Simulation summary

Crystal	Space group	Case	Functional	Remark	Net magnetic moment [μB per atom]	measured
GaHf₈CsSi₅Te₂	Amm2	-	r²SCAN+rVV10	-	0.00	-
AuCo₈Ge₈Te₇	P1	-	r2SCAN	the magnetic order is undecided	0.04	-
YAuO3	Pbcm	-	r2SCAN	-	0.00	-
RuAg₂KBr₈	P-1	-	r²SCAN+rVV10	-	0.00	-
chalcocyanite (CuSO₄)	-	-	rVV10	in its own antiferromagnetic order	0.00	-
Fe2Pt3	Fdd2	(010) surface, 12.9 Å film	BLYP	doubtful: the cells may differ in a second way, such as a distortion that only some of them made, so their differences needn't come from the stated change	1.44	-
Cs2AgF4	Cmce	-	r²SCAN+D3	-	0.14	saturation moment per atom = 0.1286 μB (saturation magnetization)
SnZnNa₂Se₄	I-4	-	HSE06	-	0.00	-
Pd₁₃Ni₂	P-1	-	r2SCAN	-	0.45	-
Bi₂Ta₄Ti₂Na	I4/mmm	-	r2SCAN	-	0.00	-
Ba₃As	R-3m	-	r²SCAN+rVV10	-	0.00	-
PbTaSbO6	P312	-	r2SCAN	-	0.00	-